r2SCAN+rVV10 gives tetragonal calcium yttrium oxide CaY2O2 [I4/mmm] a 11 component of the elastic stiffness tensor in Voigt notation of 108 GPa, a 12 component of the elastic stiffness tensor in Voigt notation of 24.5 GPa, a 13 component of the elastic stiffness tensor in Voigt notation of 20.0 GPa, a 33 component of the elastic stiffness tensor in Voigt notation of 63.0 GPa, a 44 component of the elastic stiffness tensor in Voigt notation of 13.2 GPa and a 66 component of the elastic stiffness tensor in Voigt notation of 49.0 GPa.

Vashishta (force field) predicts that wurtzite InP [P63mc] (+0.75% uniaxial strain along [1-100]) (remark: without LO-TO splitting) has a highest phonon wavenumber at q = 0 (without LO–TO splitting) of 357 cm^-1. As measured, unstrained InP (zinc blende, F-43m) has a highest zone-centre phonon of 302 cm⁻¹ (confocal micro-Raman).